{"formula": "Na₂Be₃Al₂F₁₄", "sg": "P1", "xc": "r²SCAN+rVV10", "net moment [μB/atom]": 0.00}
{"formula": "BeMnAl2O6", "sg": "P-1", "xc": "r²SCAN+U", "density [g/cm³]": 4.18, "energy above competing phases [meV/atom]": 45}
{"formula": "zincblende mercury(II) telluride", "xc": "PET-OMAD-S (machine-learned potential)", "bulk modulus [GPa]": 37, "measured": "bulk modulus 43.7 GPa (single crystal, 290 K, from measured single-crystal stiffnesses)"}
{"formula": "MnPdAs", "sg": "P4/nmm", "case": "transition: Curie", "xc": "r²SCAN linear response, Monte Carlo", "Curie temperature by linear response [K]": 651, "measured": "MnPdAs (Fe2P type, P-62m): Curie temperature 230.6 K (zero-pressure value from quadratic fit to Tc versus pressure, ac magnetic permeability)"}
{"formula": "Rb₂ZrBr₄Cl₂", "sg": "I4/mmm", "xc": "r²SCAN+rVV10", "density [g/cm³]": 3.82, "energy above competing phases [meV/atom]": 2, "cohesive energy [eV/atom]": 3.82}
{"formula": "LiBeP", "sg": "P6₃/mmc", "xc": "hybrid DFT (HSE06)", "calculated least direct gap [eV]": 2.69, "density [g/cm³]": 1.87, "energy above competing phases [meV/atom]": 41, "measured": "LiBeP (anti-PbFCl type, P4/nmm): density 1.98 g/cm³"}
{"formula": "PtSeTe", "sg": "P-3m1", "xc": "r²SCAN+D3(BJ)", "lattice constant a [Å]": 3.904, "lattice constant c [Å]": 10.22, "density [g/cm³]": 9.886, "mean distance to the nearest neighbour [Å]": 2.613, "mean distance from Se to its 3 nearest neighbours [Å]": 2.560}
{"formula": "Cs₃OCl", "sg": "R3̄", "xc": "HSE06 under pressure (with r²SCAN's cells and pressures)", "HSE06 gap's slope with the logarithm of the volume [eV]": -3.83, "least direct HSE06 gap's slope with the logarithm of the volume [eV]": -4.33}
{"formula": "MnO(OH)", "sg": "Pna21", "xc": "r²SCAN+U+rVV10", "density [g/cm³]": 3.96, "measured": "MnO(OH) (monoclinic, P21/c): density 4.3 g/cm³ (298 K)"}
{"formula": "ordered Ga₀.₅Al₀.₅N", "sg": "P3m1", "case": "in the unit cell of InAlN₂", "xc": "GLLB-SC", "hole mass (harmonic mean over directions) [m_e]": 0.614}
{"formula": "LiBi₃O₆", "sg": "R3̄", "xc": "hybrid DFT (HSE06)", "calculated band gap [eV]": 3.11}
{"formula": "MgPt3", "sg": "Pm-3m", "xc": "DFT (r2SCAN)", "density [g/cm³]": 16.70, "energy above competing phases [meV/atom]": -64, "cohesive energy [eV/atom]": 5.31, "states at Fermi level [per eV per atom]": 0.94}
{"formula": "Cs₂AgFeBr₆", "sg": "R3̄m", "xc": "r²SCAN+rVV10", "calculated band gap [eV]": 0.49}
{"formula": "Zr2NbCN2", "sg": "I4/mmm", "xc": "DFT (r2SCAN)", "energy of formation [eV/atom]": -1.49}
{"formula": "BaCa₂P₂", "sg": "P3̄m1", "xc": "DFT (r2SCAN)", "energy of formation [eV/atom]": -1.36}
{"formula": "NbMo₃", "sg": "P4/mmm", "xc": "DFT (r2SCAN)", "bulk modulus [GPa]": 248}
{"formula": "tetragonal silicon(IV) sulfide", "sg": "I4̄2d", "xc": "r²SCAN+rVV10", "bulk modulus [GPa]": 33}
{"formula": "L10 MnGa", "sg": "P4/mmm", "xc": "DFT (PBE)", "energy of formation [eV/atom]": -0.10}
{"formula": "disodium sulfate (Na₂SO₄)", "sg": "P3̄m1", "xc": "r²SCAN+rVV10", "calculated least direct gap [eV]": 5.99}
{"formula": "rubidium fluoride (RbF)", "sg": "R3m", "xc": "r²SCAN+rVV10", "energy of formation [eV/atom]": -2.89, "measured": "RbF (Fm-3m): formation enthalpy -549.3 kJ/mol (298 K)"}
{"formula": "Sr2Pb", "sg": "Pnma", "xc": "DFT (PBEsol)", "shear modulus (Hill average) [GPa]": 13.13, "Young's modulus (Hill average) [GPa]": 33.17, "Poisson's ratio (Hill average)": 0.263, "longitudinal speed of sound in a polycrystal [km/s]": 2.695, "transverse speed of sound in a polycrystal [km/s]": 1.527, "elastic Debye temperature [K]": 150.9}
{"formula": "Ba₂NiTiO₅", "sg": "P4/mmm", "xc": "r²SCAN+rVV10", "calculated band gap [eV]": 1.11}
{"formula": "LuThPd₂", "sg": "Pmma", "xc": "DFT (r2SCAN)", "energy of formation [eV/atom]": -0.87}
{"formula": "Cs2LiMoCl6", "sg": "P-3m1", "xc": "r²SCAN+U+rVV10", "density [g/cm³]": 3.56}
{"formula": "NaTlHfF₆", "sg": "P4/nmm", "xc": "DFT (r2SCAN)", "net moment [μB/atom]": 0.00}
{"formula": "tungstia (WO₃)", "sg": "P2₁/m", "xc": "r²SCAN+D4", "volume [Å³/atom]": 12.5, "measured": "WO3 (P21/c): volume 13.22 Å³/atom (diffraction)"}
{"formula": "tetragonal lanthanum oxide chloride", "xc": "r²SCAN, of the electrons alone, at long wavelengths", "birefringence": 0.057, "refractive index": 2.015}
{"formula": "ordered GeS₀.₅Se₁.₅", "sg": "C2", "case": "under biaxial strain of +2.4% in the (001) plane", "xc": "DFT (PBEsol)", "volume [Å³/atom]": 26.6}
{"formula": "disilicon dinitride oxide (Si₂N₂O)", "sg": "Cmc2₁", "case": "under biaxial strain of -3% in the (010) plane", "xc": "PET-OMat-S (machine-learned potential)", "lowest optical phonon at the zone centre (negative if imaginary) [cm⁻¹]": 176.9}
{"formula": "V₂O₂BrCl", "sg": "R3", "xc": "DFT (PBE)", "energy of formation [eV/atom]": -1.60}
{"formula": "ZrTiBi", "sg": "I4/mmm", "xc": "DFT (r2SCAN)", "density [g/cm³]": 8.76, "cohesive energy [eV/atom]": 4.58, "states at Fermi level [per eV per atom]": 0.467}
{"formula": "Cu2CoF9", "sg": "P-3m1", "xc": "a test of r²SCAN+U's magnetic order (no splitting calculated)", "mean altermagnetic splitting in HSE06 [eV]": 0.000}